formula & space group & system & experiment & functional & remark & result \\
\hline
manganoblödite (Na₂Mn(SO₄)₂·4H₂O) & - & - & - & r2SCAN+U & - & vibrational entropy at 50 K 32 J/(mol K); vibrational entropy at 100 K 115 J/(mol K); vibrational entropy at 200 K 268 J/(mol K); vibrational entropy at 298 K 392 J/(mol K); vibrational entropy at 600 K 680 J/(mol K); vibrational entropy at 1000 K 938 J/(mol K) \\
Mo₂TeSe₃ & P6̄m2 & - & - & r2SCAN+rVV10 & - & Cv (T = 50 K) 33.0 J/(mol K); Cv (T = 100 K) 84.0 J/(mol K); Cv (T = 200 K) 126.0 J/(mol K); Cv (T = 298 K) 138.0 J/(mol K); Cv (T = 600 K) 146.4 J/(mol K); Cv (T = 1000 K) 148.8 J/(mol K) \\
Ti₃Ta₄W₂ & P1̄ & - & - & r²SCAN & - & E_hull 48 meV/atom; cohesive energy of the solid 6.87 eV per atom; density of states at the Fermi level 1.10 per eV per atom; unrenormalized Sommerfeld coefficient γ0 23.40 mJ/(mol K²); crystal density 13.3 g/cc; energy of formation including the spin-orbit interaction -0.004 eV per atom \\
PtAg2Au5 & Pbam & - & - & r²SCAN & - & E_hull 5 meV/atom; cohesive energy of the solid 3.62 eV per atom; density of states at the Fermi level 0.28 per eV per atom; unrenormalized Sommerfeld coefficient γ0 5.20 mJ/(mol K²); crystal density 16.96 g/cc; energy of formation including the spin-orbit interaction -0.047 eV per atom \\
Pd₆PtCu₂ & P4₂/mnm & - & - & r²SCAN & - & E_hull 18 meV/atom; cohesive energy of the solid 4.29 eV per atom; density of states at the Fermi level 0.97 per eV per atom; unrenormalized Sommerfeld coefficient γ0 20.61 mJ/(mol K²); crystal density 12.39 g/cc; energy of formation including the spin-orbit interaction -0.056 eV per atom \\
EuNiAmSbO₆ & F4̄3m & - & - & r2SCAN+U & - & E_hull 145 meV/atom; density of states at the Fermi level 0.81 per eV per atom; unrenormalized Sommerfeld coefficient γ0 19.1 mJ/(mol K²); crystal density 9.01 g/cc; energy of formation including the spin-orbit interaction -2.329 eV per atom \\
HfTaN₂ & P3̄m1 & - & - & PET-OMAD-S (machine-learned potential) & - & S(298.15 K) 90.56 J/(mol K) \\
Mg₃Au₂Zn & Cmmm & - & - & r²SCAN & - & E_hull 28 meV/atom; cohesive energy of the solid 2.69 eV per atom; density of states at the Fermi level 0.27 per eV per atom; unrenormalized Sommerfeld coefficient γ0 3.84 mJ/(mol K²); crystal density 8.45 g/cc; energy of formation including the spin-orbit interaction -0.457 eV per atom \\
SrPdSb & P6₃/mmc & - & - & r2SCAN+rVV10 & - & E_hull 0.0 meV/atom; cohesive energy of the solid 4.06 eV per atom; density of states at the Fermi level 0.77 per eV per atom; unrenormalized Sommerfeld coefficient γ0 5.46 mJ/(mol K²); crystal density 6.49 g/cc; energy of formation including the spin-orbit interaction -0.992 eV per atom \\
Ta4FeP & P4/mcc & - & density 14.45 g/cm³ (Nb4CoSi type, X-ray density, X-ray diffraction) & r²SCAN & - & E_hull 148 meV/atom; cohesive energy of the solid 7.02 eV per atom; density of states at the Fermi level 0.46 per eV per atom; unrenormalized Sommerfeld coefficient γ0 6.48 mJ/(mol K²); crystal density 14.37 g/cc; energy of formation including the spin-orbit interaction -0.388 eV per atom \\
Ag2InGaSe4 & I-4 & - & - & r2SCAN+rVV10 & - & Cv (T = 50 K) 86.4 J/(mol K); Cv (T = 100 K) 144.8 J/(mol K); Cv (T = 200 K) 181.6 J/(mol K); Cv (T = 298 K) 191.2 J/(mol K); Cv (T = 600 K) 197.6 J/(mol K); Cv (T = 1000 K) 198.4 J/(mol K) \\
BaNiCu₂ & R3m & - & - & r²SCAN & - & E_hull 16 meV/atom; cohesive energy of the solid 3.63 eV per atom; density of states at the Fermi level 0.54 per eV per atom; unrenormalized Sommerfeld coefficient γ0 5.12 mJ/(mol K²); crystal density 6.54 g/cc \\
Ba₃SrSi₈ & R32 & - & - & GGA-PBEsol & - & mean linear expansion coefficient α at 300 K 11.17 ppm/°C; Grüneisen constant γ at 300 K 1.274; isobaric heat capacity at 300 K 277.0 J/(mol K); S(298.15 K) 385.2 J/(mol K) \\
zinc-blende GaN & F-43m & at 6 GPa & GaN (P63mc) at ambient pressure: heat capacity 35.4 J/(mol K) (single crystal, 298 K, DSC), standard entropy 36.5 J/(mol K) (powder, 298 K, heat-capacity calorimetry); GaN (hexagonal, P63mc) at ambient pressure: linear thermal expansion coefficient 5.59 10⁻⁶/K & r²SCAN & - & mean linear expansion coefficient α at 300 K 2.935 ppm/°C; Grüneisen constant γ at 300 K 0.760; isobaric heat capacity at 300 K 34.32 J/(mol K); S(298.15 K) 31.20 J/(mol K) \\
Ca2HgZnS4 & I-42m & - & - & a learned potential, harmonic, at constant volume, without any electrons' part, on a structure that the potential relaxed and DFT didn't & - & MLIP harmonic CV(298 K) 183.2 J/(mol K) \\
amorphous hafnium yttrium silicon oxide (Y/(Hf+Y+Si) = 0.34, Si/(Hf+Y+Si) = 0.06) & - & - & - & r2SCAN+rVV10 & a learned potential made the glass & phonon contribution to the entropy at 300 K 2.45 k_B per atom; zero-point energy (ZPE) 67.0 meV/atom \\
BaSrZn₂Si₂ & P3̄m1 & - & - & r²SCAN & - & E_hull 0.0 meV/atom; cohesive energy of the solid 3.18 eV per atom; density of states at the Fermi level 0.21 per eV per atom; unrenormalized Sommerfeld coefficient γ0 3.00 mJ/(mol K²); crystal density 4.50 g/cc \\
Co₄RhVS₈ & R3m & - & - & PBEsol+DMFT & - & γ 25.40 mJ/(mol K²) \\
SrMgAg₂Zn₂ & P3̄m1 & - & - & r²SCAN & - & E_hull 24 meV/atom; cohesive energy of the solid 2.26 eV per atom; density of states at the Fermi level 0.40 per eV per atom; unrenormalized Sommerfeld coefficient γ0 5.64 mJ/(mol K²); crystal density 5.85 g/cc \\
BaGeSe3 & Cmce & - & - & r2SCAN+rVV10 & - & vibrational entropy at 50 K 39.0 J/(mol K); vibrational entropy at 100 K 91.5 J/(mol K); vibrational entropy at 200 K 163.5 J/(mol K); vibrational entropy at 298 K 210.0 J/(mol K); vibrational entropy at 600 K 295.0 J/(mol K); vibrational entropy at 1000 K 358.5 J/(mol K) \\
CaAgBi & P63mc & - & - & r2SCAN+rVV10 & - & Cv (T = 50 K) 38.4 J/(mol K); Cv (T = 100 K) 60.6 J/(mol K); Cv (T = 200 K) 70.8 J/(mol K); Cv (T = 298 K) 72.9 J/(mol K); Cv (T = 600 K) 74.4 J/(mol K); Cv (T = 1000 K) 74.7 J/(mol K) \\
Ti₄Cu₃Zn₂ & C2/m & - & - & r²SCAN & - & E_hull 63 meV/atom; cohesive energy of the solid 3.84 eV per atom; density of states at the Fermi level 0.65 per eV per atom; unrenormalized Sommerfeld coefficient γ0 13.68 mJ/(mol K²); crystal density 6.57 g/cc \\
ScCo₄Sb₂ & P4₂/mnm & - & - & r²SCAN & - & E_hull 209 meV/atom; cohesive energy of the solid 4.14 eV per atom; density of states at the Fermi level 0.50 per eV per atom; unrenormalized Sommerfeld coefficient γ0 8.26 mJ/(mol K²); crystal density 7.94 g/cc; energy of formation including the spin-orbit interaction -0.136 eV per atom \\
PdCu3Zn4 & P4/mmm & - & - & r²SCAN & - & E_hull 15 meV/atom; cohesive energy of the solid 2.93 eV per atom; density of states at the Fermi level 0.27 per eV per atom; unrenormalized Sommerfeld coefficient γ0 5.12 mJ/(mol K²); crystal density 9.00 g/cc \\
TaV2Ir & P42/mmc & - & - & r²SCAN & - & E_hull 83 meV/atom; cohesive energy of the solid 6.58 eV per atom; density of states at the Fermi level 0.51 per eV per atom; unrenormalized Sommerfeld coefficient γ0 4.84 mJ/(mol K²); crystal density 13.34 g/cc; energy of formation including the spin-orbit interaction -0.488 eV per atom \\
Ti2CoIr2CuGa2 & P-4m2 & - & - & PBEsol+DMFT & - & γ 30.048 mJ/(mol K²) \\
Rb₂FeSe₃ & Cmcm & - & - & r2SCAN+rVV10 & - & E_hull 72 meV/atom; cohesive energy of the solid 3.37 eV per atom; density of states at the Fermi level 0.12 per eV per atom; unrenormalized Sommerfeld coefficient γ0 1.62 mJ/(mol K²); crystal density 4.29 g/cc \\
CaZn5Al7 & Imm2 & - & - & r²SCAN & - & E_hull 69 meV/atom; cohesive energy of the solid 2.74 eV per atom; density of states at the Fermi level 0.37 per eV per atom; unrenormalized Sommerfeld coefficient γ0 11.3 mJ/(mol K²); crystal density 4.28 g/cc \\
W₂Co₃Cu & R3̄m & - & - & PBEsol+DMFT & - & γ 38.970 mJ/(mol K²) \\
In₂TeSe₂ & I4₁md & - & - & r2SCAN+rVV10 & - & vibrational entropy at 50 K 48.5 J/(mol K); vibrational entropy at 100 K 100.5 J/(mol K); vibrational entropy at 200 K 173.5 J/(mol K); vibrational entropy at 298 K 220.5 J/(mol K); vibrational entropy at 600 K 306.0 J/(mol K); vibrational entropy at 1000 K 369.5 J/(mol K) \\
alpha-PbO2-type SnO₂ & - & - & bulk modulus 208 GPa (powder, X-ray diffraction in a diamond anvil cell); SnO2 (P42/mnm): linear thermal expansion coefficient 3.4 10⁻⁶/K (298 K), Grüneisen parameter 0.88, heat capacity 52.75 J/(mol K) (298 K) & first-order quasi-harmonic phonons in HSE06 (with r2SCAN's k-mesh correction) & - & Reuss bulk modulus BR at 300 K (HSE06) 198.6 GPa; average linear CTE (300–1000 K, HSE06) 5.2 ppm/°C; αL (directional avg., 300 K, HSE06) 3.9 ppm/°C; average Grüneisen parameter at 300 K (HSE06) 0.90; Cp(300 K) from HSE06 55.2 J/(mol K); HSE06 thermal pressure coefficient at 300 K 2.31 MPa/K \\
TiVCo₂As₂ & P4̄m2 & - & - & PBEsol+DMFT & - & γ 38.934 mJ/(mol K²) \\